DFT results

Calculations on LiGe10MoTe8Se4 [P3m1] with r²SCAN+rVV10 yield an E_f of -0.1 eV per atom.

With r2SCAN, we obtain for CaZn [Pnma] an E_f of -0.3 eV per atom.

Calculations on BaAuAg [C2/m] with r2SCAN (remark: doubtful: it includes the strain energy of another functional's geometry) yield an E_f of -0.6 eV per atom.

Calculations on C38-type MnAlGe with r2SCAN yield an E_f of -0.2 eV per atom.

Calculations on Ni3VO4(AsO4) [C2/m] with r²SCAN+U yield an E_f of -1.7 eV per atom.

With r2SCAN, we obtain for Sc6Ge2SiS3 [C2/m] an E_f of -1.5 eV per atom.

With r2SCAN, we obtain for Sr3InGe3 [C2/m] an E_f of -0.6 eV per atom.

With MACE-MPA-0 (machine-learned potential), we obtain for BaMgTl3 [I-4m2] an E_f of -0.2 eV per atom.

With r²SCAN+rVV10, we obtain for Ba2TeSe [R3m] an E_f of -2.2 eV per atom.

With r2SCAN, we obtain for Hf4SiC2P [P-6m2] an E_f of -1.0 eV per atom.

Calculations on La3AsS2 [Immm] with r2SCAN yield an E_f of -2.2 eV per atom.

With MS0, we obtain for WCo2 [Fd-3m] an E_f of 0.0 eV per atom.

Calculations on Sc2Rh3Au3 [Pmmm] with r2SCAN yield an E_f of -0.7 eV per atom.

With revTPSS, we obtain for RuIr3S8 [R-3] (remark: doubtful: it includes the strain energy of another functional's geometry) an E_f of -0.3 eV per atom.

With r²SCAN+U+rVV10, we obtain for CoCrCl6 [C2] an E_f of -1.1 eV per atom.

With optB86b-vdW, we obtain for PtRhIn2 [P4/mmm] (remark: doubtful: it includes the strain energy of another functional's geometry) an E_f of -0.4 eV per atom.

With r²SCAN+rVV10, we obtain for Ca2Cu4Se3S [Cm] an E_f of -1.0 eV per atom.

With PBEsol, we obtain for SrSnSb2O8 [C2/m] an E_f of -1.7 eV per atom.

Calculations on Ti2CN [P63/mmc] with r2SCAN yield an E_f of -1.4 eV per atom.

With r2SCAN, we obtain for Lu4Te3S3 [Pm] an E_f of -1.9 eV per atom.

With r2SCAN, we obtain for Sc3C4 [I4/m] an E_f of -0.5 eV per atom.

With optPBE-vdW, we obtain for MgZnGe2P4 [I-4] an E_f of -0.3 eV per atom.

With r2SCAN, we obtain for half-Heusler MnPtSn an E_f of -0.6 eV per atom.

With LDA, we obtain for Fe2CoB2 [P4/mbm] (remark: doubtful: it relaxed to a cell whose proportions differ from the given one's by over 8%) an E_f of -0.4 eV per atom.

With PBEsol, we obtain for demicheleite-(I) (BiSI) [Pnma] an E_f of -0.4 eV per atom. Experiment gives it a formation enthalpy of -0.42 eV per atom (at 298 K, by electromotive force measurements).

Calculations on MgAu6Ge [P4/mmm] with r2SCAN yield an E_f of -0.1 eV per atom.

With SCAN, we obtain for orthorhombic ZnSiN2 an E_f of -1.0 eV per atom.

With PET-MAD-S 1.6 (machine-learned potential), we obtain for W3Ge4Si2 [C222] an E_f of 0.1 eV per atom.

With r²SCAN+rVV10, we obtain for NiNb2O6 [P42/mnm] an E_f of -2.6 eV per atom.

With RPA@r²SCAN, we obtain for RbLiO [P4/nmm] (remark: doubtful: it includes the strain energy of another functional's geometry) an E_f of -1.5 eV per atom.

Calculations on Sr3FeSbO7 [I4mm] with r²SCAN+U yield an E_f of -2.5 eV per atom.

With MACE-MPA-0+D3(BJ) (machine-learned potential), we obtain for Ga2GeSe [I-42d] an E_f of -0.2 eV per atom.